Computed values

TiPdSn (P63/mmc)
functional: r2SCAN
Bader volume averaged over Ti sites: 11.9 Å3
Bader volume averaged over Pd sites: 20.5 Å3
Bader volume averaged over Sn sites: 20.7 Å3

Ba2HfTe2S2 (I4/mmm)
functional: r2SCAN+rVV10
F_vib including zero-point energy at 50 K: 23 meV/atom
F_vib including zero-point energy at 100 K: 16 meV/atom
F_vib including zero-point energy at 200 K: -11 meV/atom
F_vib including zero-point energy at 298 K: -49 meV/atom
F_vib including zero-point energy at 600 K: -211 meV/atom
F_vib including zero-point energy at 1000 K: -484 meV/atom

MgVF4 (Cmmm)
functional: r2SCAN+U
∂Eg/∂p: 15.3 meV/GPa
calculated ∂Eg/∂(ln V): -1.61 eV
calculated dE_g^dir/d ln V: -1.75 eV
logarithmic volume derivative of the magnetic moment: 0.06
K: 106 GPa

LiGdRhSb (F-43m)
functional: HSE06
calculated direct band gap: 1.31 eV
calculated SOC-corrected band gap: 1.02 eV

Tl2Pb2US6 (C2/m)
functional: r2SCAN+rVV10
electron effective mass mn* (density of states): 34 m_e
300 K effective density of conduction-band states NC: 5e+21 cm^-3
energy separation to the next conduction band: 0.26 eV
hole effective mass mh*: 1.6 m_e
hole density-of-states effective mass: 6.7 m_e
hole effective density of states (Nv) at 300 K: 4.4e+20 cm^-3

Ti2Pd2In (P4/mbm), (100) face, thickness t = 14.7 Å
functional: SOGGA
calculated band gap: 0.00 eV

Ni4Ge3Te (Pmm2)
functional: r2SCAN
spectral reflectance R(λ) at 450 nm: 42 %
spectral reflectance R(λ) at 550 nm: 55 %
spectral reflectance R(λ) at 633 nm: 61 %
spectral reflectance R(λ) at 650 nm: 61 %

Ag2O3 (Fdd2)
functional: r2SCAN
theoretical density: 7.00 g/cm³
decomposition energy (negative if stable): 86 meV/atom
cohesive energy: 2.90 eV atom⁻¹
experimental value: density 7.084 g/cm³

Pr2Zn5Sn (Cmcm)
functional: r2SCAN
ratio of absorption cross-section to particle volume for a small sphere suspended in water at wavelengths of 400 to 700 nm: 13 μm²/μm³
ratio of absorption cross-section to particle volume for a small sphere suspended in water at wavelengths of 700 to 1350 nm: 5.4 μm²/μm³

Sr2NiTeO6 (P21/c)
functional: r2SCAN+U shifted to the HSE06 gap
n(0): 1.95
ε_inf: 3.79
index of refraction at 589 nm: 1.99
long-wavelength birefringence: 0.012
birefringence (λ = 589 nm): 0.013
Abbe number: 33

Cd2PdO4 (Pbam)
functional: r2SCAN
electron effective mass mn* (density of states): 3.1 m_e
300 K effective density of conduction-band states NC: 1.4e+20 cm^-3
energy separation to the next conduction band: 0.00 eV
hole effective mass mh*: 1.3 m_e
hole density-of-states effective mass: 1.4 m_e
hole effective density of states (Nv) at 300 K: 4.2e+19 cm^-3

Cs8H5F3 (R-3m)
functional: r2SCAN+rVV10
mean atoms-in-molecules (AIM) charge on Cs: 0.81 e
mean atoms-in-molecules (AIM) charge on H: -0.76 e
mean atoms-in-molecules (AIM) charge on F: -0.89 e

cristobalite-type boron arsenate (I-4), (110) biaxial strain, ε = -2.4%
functional: HSE06
cell volume per atom: 11.3 A^3/atom
experimental value: unstrained BAsO4 (I-4): volume 11.26 Å³/atom (diffraction)

magnesium gallate (MgGa2O4) (P4122), Si on the Ga site, crystallographic site 4b, atomic coordinates (0.5, 0.24, 0)
functional: DD-RSH-CAM
remark: further charges may be stable
donor level (+1/0) above Ev: 6.32 eV
donor level (+1/0) below Ec: 0.04 eV

Im-3m K(111) on I41/amd GdVO4(100)
functional: r2SCAN+rVV10
minimum distance across the interface d_min: 2.56 Å
interface dipole (ID): -2.32 eV

MgSc2O4 (Fd-3m)
functional: PBEsol
lowest zone-centre optic mode frequency (negative when imaginary): 127.5 1/cm
mean κ_lat (T = 300 K): 21.30 W/m-K
orientation-averaged phonon thermal conductivity at 300 K for isotopically pure material: 21.45 W/m-K

Fr2AgInBr6 (Fm-3m)
functional: r2SCAN with spin–orbit coupling
energy separation of the spin-split valence bands: 0.00 meV
k-linear spin-splitting coefficient of the valence band: 0.00 eV Å
conduction band spin-splitting energy: 0.00 meV
linear spin-splitting coefficient of the conduction band: 0.00 eV Å

Cs2ZnSnCl6 (Fm-3m)
functional: r2SCAN+rVV10
electron effective mass mn* (density of states): 0.83 m_e
300 K effective density of conduction-band states NC: 1.9e+19 cm^-3
energy separation to the next conduction band: 2.27 eV
hole effective mass mh*: 0.65 m_e
hole density-of-states effective mass: 2.4 m_e
hole effective density of states (Nv) at 300 K: 9.3e+19 cm^-3

K3Mg2F7 (I4/mmm)
functional: HSE06
calculated direct band gap: 9.21 eV
calculated SOC-corrected band gap: 9.01 eV

Ca2Pd5Cu2In (P4/mbm), dilute Zr solute
functional: r2SCAN
remark: it replaces Ca
solution enthalpy at the solid solubility limit: 0.98 eV
volume change: -5.8 Å³ per solute atom

delafossite LaCuO2, +3% strain along the [11-20] axis, no transverse cell relaxation
functional: MACE-MPA-0 (machine-learned potential)
strain energy per atom: 7.695 meV/atom
axial stress under uniaxial loading (tensile positive): 4.359 GPa

Ga2SnGeS6 (Fdd2)
functional: r2SCAN+rVV10
Bader volume averaged over Ga sites: 11.9 Å3
Bader volume averaged over Sn sites: 26.0 Å3
Bader volume averaged over Ge sites: 13.2 Å3
Bader volume averaged over S sites: 28.8 Å3

Hf3B4 (Immm), at a pressure of 15 GPa
functional: HSEsol
calculated band gap: 0.00 eV

MgRu2P (Cmcm)
functional: r2SCAN
remark: metallic, and in good metals electrons carry most of the heat
K/G: 1.79
P-wave velocity VP: 6.12 km s⁻¹
shear-wave speed cs: 3.46 km s⁻¹
average elastic wave velocity vm: 3.85 km s⁻¹
Debye temperature: 472 K
theoretical minimum κL: 1.2 W/m-K

HgCdIn2I4 (C2/m)
functional: HSE06
calculated band gap: 1.22 eV

Tb8CrTe13Cl (Cmc21)
functional: r2SCAN+rVV10
band center ε_5p − EF of occupied Te states: -2.74 eV
per-atom electron population of the occupied Cl(3p) states: 5.4
band center ε_3p − EF of occupied Cl states: -5.49 eV

C16H13Br2ClN2O3 (P21)
functional: r2SCAN+rVV10 shifted to the HSE06 gap
nb(589 nm): 1.68
589 nm refractive index along an indicatrix axis inclined at 43° to a: 1.82
refractive index (589 nm, 17° from c): 1.93

Rb2NaNF6 (Fm-3m)
functional: evGW0@r2SCAN
calculated band gap: 6.06 eV

Ca3AlAs3 (Pnma)
functional: r2SCAN
remark: without LO-TO splitting
top zone-centre optical mode: 352 1/cm

ErFe4Al9Si6 (P42/nmc)
functional: HSE06
remark: 4f levels left out
calculated band gap: 0.00 eV

wurtzite-type AlN(10−10) with a Cu(001) overlayer
functional: r2SCAN+rVV10
remark: this method failed its lab check
W_sep: 2.22 J/m^2
work of adhesion (lesser of the work of separation and twice the metal surface energy): 2.22 J/m^2
contact angle: 84 degrees

tetragonal TiSb2(101) on top of orthorhombic CaSnO3(100)
functional: r2SCAN+rVV10
minimum distance across the interface d_min: 1.83 Å
interface dipole (ID): 0.218 eV